First-principles data

Ca3At2I4 [P-1, No. 2]
functional: DFT (LDA)
average volume per atom: 38.5 Å3/atom

Ni2ZrGe [P63/mmc]
functional: DFT-r2SCAN
average volume per atom: 14.2 Å3/atom

SrHgPb [P63mc, No. 186]
functional: DFT-r2SCAN
average volume per atom: 30.5 Å3/atom

KW3Te3 [P63/m, No. 176]
functional: r2SCAN+rVV10
average volume per atom: 26.6 Å3/atom

PtCuTe4 [P2/m, No. 10]
functional: DFT-HSE06
average volume per atom: 25.0 Å3/atom

LuPd2Ag [C2/m, No. 12]
functional: DFT-r2SCAN
average volume per atom: 17.2 Å3/atom

Zr2SiAsTe2 [P-4m2]
functional: HSE06+D3(BJ)
average volume per atom: 21.0 Å3/atom

PtTe [R-3m]
functional: DFT-r2SCAN
average volume per atom: 23.6 Å3/atom
experiment: volume = 22.65 Å³/atom (diffraction)

Pd5Sn [R32, No. 155]
functional: DFT-HSE06
average volume per atom: 15.6 Å3/atom

CrSnSe2 [R-3m]
functional: DFT-r2SCAN
average volume per atom: 23.8 Å3/atom

Mg2Sc2Cu [I4/mmm, No. 139], -1.5% uniaxial strain along [100]
functional: SevenNet-0 (machine-learned potential)
average volume per atom: 21.1 Å3/atom

Cd2Zn3S4Te [R3m, No. 160]
functional: DFT-r2SCAN
average volume per atom: 23.4 Å3/atom